{"formula": "NaAlGe₂Si", "sg": "P3m1", "case": "temperature: 300", "xc": "Boltzmann equation in PET-MAD, on a structure that the potential relaxed and DFT didn't", "MLIP-BTE fraction of phonon thermal conductivity arising from intermode tunneling at 300 K [%]": 2.70, "τ_4ph⁻¹/τ_tot⁻¹ for heat-carrying phonons at T = 300 K (machine-learned potential, Boltzmann equation) [%]": 16.1, "phonon MFP at 50% of cumulative κL at 300 K from the Boltzmann transport equation with an MLIP [nm]": 15.0, "a-axis lattice thermal conductivity at 300 K (BTE, machine-learned potential) [W/mK]": 4.74, "lattice thermal conductivity along the b axis at 300 K from the Boltzmann transport equation with a machine-learning potential [W/mK]": 4.74, "κL along c at 300 K (MLIP-BTE) [W/mK]": 1.36}
{"formula": "zircon-type hafnium(IV) silicate", "case": "temperature: 300", "measured": "thermal conductivity = 11 W/(m K) (polycrystal, 295 K), thermal conductivity = 13.3 W/(m K) (polycrystal, 97.6% dense, 303 K, laser flash and hot disk)", "xc": "Boltzmann equation in PET-MAD, on a structure that the potential relaxed and DFT didn't", "MLIP-BTE fraction of phonon thermal conductivity arising from intermode tunneling at 300 K [%]": 1.86, "τ_4ph⁻¹/τ_tot⁻¹ for heat-carrying phonons at T = 300 K (machine-learned potential, Boltzmann equation) [%]": 3.9, "phonon MFP at 50% of cumulative κL at 300 K from the Boltzmann transport equation with an MLIP [nm]": 87.3, "a-axis lattice thermal conductivity at 300 K (BTE, machine-learned potential) [W/mK]": 18.69, "lattice thermal conductivity along the b axis at 300 K from the Boltzmann transport equation with a machine-learning potential [W/mK]": 18.69, "κL along c at 300 K (MLIP-BTE) [W/mK]": 26.62}
{"formula": "Cs₂TlBiTe₃", "sg": "P2₁3", "case": "temperature: 300", "xc": "Boltzmann equation in PET-MAD, on a structure that the potential relaxed and DFT didn't", "MLIP-BTE fraction of phonon thermal conductivity arising from intermode tunneling at 300 K [%]": 37.57, "τ_4ph⁻¹/τ_tot⁻¹ for heat-carrying phonons at T = 300 K (machine-learned potential, Boltzmann equation) [%]": 13.2, "phonon MFP at 50% of cumulative κL at 300 K from the Boltzmann transport equation with an MLIP [nm]": 6.5, "a-axis lattice thermal conductivity at 300 K (BTE, machine-learned potential) [W/mK]": 0.25, "lattice thermal conductivity along the b axis at 300 K from the Boltzmann transport equation with a machine-learning potential [W/mK]": 0.25, "κL along c at 300 K (MLIP-BTE) [W/mK]": 0.25}
{"formula": "Mg₂NbO₂F₃", "sg": "Pm", "case": "temperature: 300", "xc": "Boltzmann equation in PET-MAD, on a structure that the potential relaxed and DFT didn't", "MLIP-BTE fraction of phonon thermal conductivity arising from intermode tunneling at 300 K [%]": 3.44, "τ_4ph⁻¹/τ_tot⁻¹ for heat-carrying phonons at T = 300 K (machine-learned potential, Boltzmann equation) [%]": 5.5, "phonon MFP at 50% of cumulative κL at 300 K from the Boltzmann transport equation with an MLIP [nm]": 22.4, "a-axis lattice thermal conductivity at 300 K (BTE, machine-learned potential) [W/mK]": 7.32, "lattice thermal conductivity along the b axis at 300 K from the Boltzmann transport equation with a machine-learning potential [W/mK]": 19.50, "κL along c at 300 K (MLIP-BTE) [W/mK]": 3.80}